{"compound": "WMnO4", "space_group": "Cmmm", "method": "optB88-vdW", "electronic DOS in a window of about ±0.4 eV centered on the Fermi energy [states/eV per atom]": 0.433, "maximum atom-resolved spin moment [μB]": 3.683, "experiment": "WMnO4 (P2/c): ordered moment 4.6 μB (for Mn, at a low temperature, by neutron powder diffraction, on a polycrystal)"}
{"compound": "BaAgIn2Ge (barium silver indium germanide)", "space_group": "Imm2", "system": "lattice parameters set to BaMgIn2Ge values", "method": "HSE", "calculated energy gap [eV]": 0.0}
{"compound": "AlTa2O6 (aluminum tantalum oxide)", "space_group": "P42/mnm", "system": "(100)-oriented surface, terminated by O over 2 O, from the bulk band edges", "method": "HSE", "conduction band minimum below the vacuum level [eV]": 3.7}
{"compound": "Ca2Nb2O7 (calcium niobium oxide)", "space_group": "Cmc21", "method": "r²SCAN", "a-axis hole effective mass [m_0]": 1.2, "mh* (∥ c) [m_0]": 5.0}
{"compound": "O8Te3Zn2", "space_group": "C2/c", "method": "r²SCAN", "zz component of the Zn electric-field-gradient tensor in its principal axis system [×10²¹ V/m²]": 2.79, "EFG asymmetry parameter η at the Zn site": 0.59, "absolute value of the nuclear quadrupole coupling constant of zinc [MHz]": 8.23, "highest pure quadrupole resonance frequency of zinc [MHz]": 2.33}
{"compound": "Ti-Pd-Pt compound Ti2Pd4Pt", "space_group": "C2/m", "method": "r²SCAN", "calculated energy gap [eV]": 0.0}
{"compound": "Sr-Zn-Ga compound SrZn2Ga2", "space_group": "I4/mmm", "method": "r²SCAN", "Drude plasma frequency [eV]": 6.04, "root mean square (RMS) electron velocity on the Fermi surface [×10⁵ m/s]": 9.51, "product of resistivity and mean free path [×10⁻¹⁶ Ω m²]": 13.1, "minimum plasma energy ħω_p [eV]": 5.71, "maximum plasma frequency [eV]": 6.65, "resistivity × MFP along the best axis [×10⁻¹⁶ Ω m²]": 11.7}
{"compound": "Er-Ni-In-Sn compound Er2NiIn2Sn4", "space_group": "Cmmm", "system": "(151)-oriented surface, treated as non-magnetic", "method": "r2SCAN+rVV10", "surface energy [J/m^2]": 1.1}
{"compound": "Ca-La-Pd-Zn compound CaLaPdZn", "space_group": "Amm2", "method": "r²SCAN", "shear elastic modulus [GPa]": 13.7, "Young's modulus E [GPa]": 37.6, "Poisson's coefficient ν": 0.37, "density ρ [g/cm^3]": 5.66, "bulk modulus B [GPa]": 47.9, "universal anisotropy index A^U": 2.1}
{"compound": "Sc-Ir-Ga compound ScIr2Ga", "space_group": "P4/mmm", "method": "r²SCAN", "ε2^inter(3 eV)": 11, "ε2^inter(5 eV)": 14}
{"compound": "AgBr2 (silver bromide)", "space_group": "C2/m", "method": "r2SCAN+rVV10", "ε2^inter(0.5 eV)": 0.01, "ε2^inter(0.75 eV)": 0.50, "ε2^inter(1 eV)": 2.3, "ε2^inter(1.25 eV)": 5.3, "ε2^inter(1.5 eV)": 8.1, "ε2^inter(2 eV)": 3.8}
{"compound": "MgCdTe2 (magnesium cadmium telluride)", "space_group": "P-4m2", "method": "r2SCAN+rVV10 with HSE06 band edges", "p-type pinning level above the valence band edge [eV]": 0.11, "n-type pinning energy below the conduction band minimum [eV]": 0.02}
{"compound": "L21 Co2FeAl(100)/stannite Ag2ZnSnS4(001)", "method": "r2SCAN+rVV10", "remark": "this method failed a lab check: work of separation", "ideal work of separation [J/m^2]": 2.16}
{"compound": "MnIr2Te6 (manganese iridium telluride)", "space_group": "C2/m", "method": "r2SCAN + spin-orbit coupling", "μ_orb of Mn (spins ∥ b) [μB]": 0.071}
{"compound": "CrAs2 (chromium arsenide)", "space_group": "P63/mmc", "method": "GGA-PBEsol", "average volume per atom [Å3/atom]": 17}
{"compound": "CoInIrS4 (cobalt indium iridium sulfide)", "space_group": "P21/m", "method": "r2SCAN+rVV10", "largest atom-resolved magnetic moment [μB]": 2.18, "net magnetization [T]": 0.00, "energy change from FM to the most stable non-FM ordering [meV per magnetic atom]": -109}